First-principles data

| Compound | Space group | Method | Result | experimental value |
|---|---|---|---|---|
| nickel gallium silicide (Ni12GaSi3) | P4/mmm, No. 123 | r²SCAN | shear modulus 114 GPa; Young's modulus 294 GPa; Poisson ratio 0.29; density 8.43 g/cm³; hydrostatic bulk modulus 230 GPa; universal anisotropy index 0.33 | - |
| bismuth copper nickel oxide (BiCu3Ni4O12) | Im-3, No. 204 | r²SCAN | shear modulus 96 GPa; Young's modulus 251 GPa | - |
| TiMn2 | R-3m | r²SCAN | shear modulus 93 GPa; Young's modulus 192 GPa | TiMn2 (P63/mmc): Young's modulus = 217 GPa (micro-indentation at room temperature) |
| CrPS4 | C2/m | r2SCAN+rVV10 | shear modulus 21.1 GPa; Young's modulus 52.0 GPa; Poisson ratio 0.23; density 2.89 g/cm³; hydrostatic bulk modulus 25.2 GPa; universal anisotropy index 4.1 | CrPS4 (C2): density = 2.88 g/cm³ (directly measured density) |
| Hf4Fe7Co | P-62m | r²SCAN | shear modulus 86 GPa; Young's modulus 217 GPa | - |
| NiRuRh2 | P4/mmm | r²SCAN | shear modulus 156 GPa; Young's modulus 392 GPa; Poisson ratio 0.26; density 11.7 g/cm³; hydrostatic bulk modulus 268 GPa; universal anisotropy index 0.31 | - |
| Sr3SbAs | P21/c, No. 14 | r2SCAN+rVV10 | shear modulus 18.9 GPa; Young's modulus 47.9 GPa; Poisson ratio 0.26; density 4.35 g/cm³; hydrostatic bulk modulus 33.0 GPa; universal anisotropy index 0.49 | - |
| titanium vanadium nitride (TiVN2) | P4/mmm, No. 123 | r²SCAN | shear modulus 197 GPa; Young's modulus 479 GPa; Poisson ratio 0.22; density 5.67 g/cm³; hydrostatic bulk modulus 283 GPa; universal anisotropy index 0.15 | - |
| samarium nickel antimonide (Sm12Ni27Sb20) | P-6, No. 174 | r2SCAN+rVV10 | shear modulus 41 GPa; Young's modulus 109 GPa | - |
| MgAu3 intermetallic | Cmcm, No. 63 | r²SCAN | shear modulus 34.1 GPa; Young's modulus 93.8 GPa; Poisson ratio 0.38; density 14.8 g/cm³; hydrostatic bulk modulus 127 GPa; universal anisotropy index 0.21 | - |
| divanadium pentoxide | C2/m, No. 12 | r2SCAN+rVV10 | shear modulus 40 GPa; Young's modulus 102 GPa | - |
| IrPtGa2 | P4/mmm | r²SCAN | shear modulus 46.9 GPa; Young's modulus 131 GPa; Poisson ratio 0.40; density 15.2 g/cm³; hydrostatic bulk modulus 214 GPa; universal anisotropy index 2.8 | - |
| ScZnSn intermetallic | P63/mmc, No. 194 | r²SCAN | shear modulus 44.9 GPa; Young's modulus 112 GPa; Poisson ratio 0.25; density 6.16 g/cm³; hydrostatic bulk modulus 68.9 GPa; universal anisotropy index 0.69 | - |
| MoRh6Ga intermetallic | P4/mmm, No. 123 | r²SCAN | shear modulus 137 GPa; Young's modulus 350 GPa; Poisson ratio 0.28; density 11.7 g/cm³; hydrostatic bulk modulus 265 GPa; universal anisotropy index 0.73 | - |
| cadmium beryllium sulfide (Cd3BeS4) | P-43m, No. 215 | r²SCAN | shear modulus 24.2 GPa; Young's modulus 64.9 GPa; Poisson ratio 0.34; density 4.45 g/cm³; hydrostatic bulk modulus 67.9 GPa; universal anisotropy index 0.74 | - |
| Ni5PtAl6 | Cmmm | r²SCAN | shear modulus 75.7 GPa; Young's modulus 199 GPa; Poisson ratio 0.32; density 7.36 g/cm³; hydrostatic bulk modulus 181 GPa; universal anisotropy index 2.2 | - |
| barium terbium nickel oxide (BaTb2NiO5) | Immm, No. 71 | r2SCAN+U | shear modulus 75.5 GPa; Young's modulus 193 GPa; Poisson ratio 0.28; density 7.93 g/cm³; hydrostatic bulk modulus 145 GPa; universal anisotropy index 0.60 | - |
| copper silver sulfide | Cmcm, No. 63 | r²SCAN | shear modulus 16.5 GPa; Young's modulus 44.7 GPa; Poisson ratio 0.35; density 6.14 g/cm³; hydrostatic bulk modulus 44.6 GPa; universal anisotropy index 2.1 | density = 6.194 g/cm³ (stromeyerite, X-ray density) |
| G-phase Sc6Ni16Ge7 | - | r²SCAN | shear modulus 76.3 GPa; Young's modulus 198 GPa; Poisson ratio 0.30; density 7.40 g/cm³; hydrostatic bulk modulus 162 GPa; universal anisotropy index 0.00 | - |
| Ti2ZnGa | P4/mmm | r²SCAN | shear modulus 72 GPa | - |
| AgCuP2S2 | P31, No. 144 | r²SCAN | shear modulus 32 GPa; Young's modulus 85 GPa | - |
| Mg4CdSe5 | P3m1 | r2SCAN+rVV10 | shear modulus 16.1 GPa; Young's modulus 43.7 GPa; Poisson ratio 0.36; density 3.78 g/cm³; hydrostatic bulk modulus 51.2 GPa; universal anisotropy index 0.09 | - |
| Cr3Mo3N5 | Cm | r²SCAN | shear modulus 142.5 GPa; Young's modulus 369 GPa | - |
| lanthanum manganese rhodium germanide (LaMnRhGe2) | I-4m2, No. 119 | r²SCAN | shear modulus 61.0 GPa; Young's modulus 154 GPa; Poisson ratio 0.26; density 7.75 g/cm³; hydrostatic bulk modulus 107 GPa; universal anisotropy index 0.12 | - |
| rubidium manganese oxide (RbMnO2) | P-1, No. 2 | r2SCAN+U | shear modulus 21.2 GPa; Young's modulus 55.9 GPa; Poisson ratio 0.32; density 4.16 g/cm³; hydrostatic bulk modulus 46.1 GPa; universal anisotropy index 4.7 | - |
| magnesium boride (Mg2B) | R-3m, No. 166 | r²SCAN | shear modulus 46.5 GPa; Young's modulus 114 GPa; Poisson ratio 0.22; density 2.08 g/cm³; hydrostatic bulk modulus 66.5 GPa; universal anisotropy index 1.9 | - |
| Na2O2·8H2O | C2/c, No. 15 | r2SCAN+rVV10 | shear modulus 12.4 GPa; Young's modulus 32.8 GPa; Poisson ratio 0.32; density 1.68 g/cm³; hydrostatic bulk modulus 28.8 GPa; universal anisotropy index 0.58 | - |
| lanthanum rhenium oxide (La2ReO5) | I4/m, No. 87 | r2SCAN+rVV10 | shear modulus 61 GPa; Young's modulus 162 GPa | - |
| La3Ir2In4 intermetallic | P-6, No. 174 | r²SCAN | shear modulus 31.0 GPa; Young's modulus 82.5 GPa; Poisson ratio 0.33; density 9.31 g/cm³; hydrostatic bulk modulus 81.0 GPa; universal anisotropy index 0.70 | - |
| magnesium gallium selenide (Mg3Ga2Se6) | C2, No. 5 | r²SCAN | shear modulus 18 GPa; Young's modulus 48 GPa | - |
| C14H15NO3 | P21, No. 4 | r2SCAN+rVV10 | shear modulus 4.4 GPa; Young's modulus 11.7 GPa; Poisson ratio 0.33; density 1.36 g/cm³; hydrostatic bulk modulus 11.2 GPa; universal anisotropy index 0.87 | - |
| NbVCo2 intermetallic | P4/mmm, No. 123 | r²SCAN | shear modulus 85.9 GPa; Young's modulus 225 GPa; Poisson ratio 0.31; density 8.14 g/cm³; hydrostatic bulk modulus 199 GPa; universal anisotropy index 0.18 | - |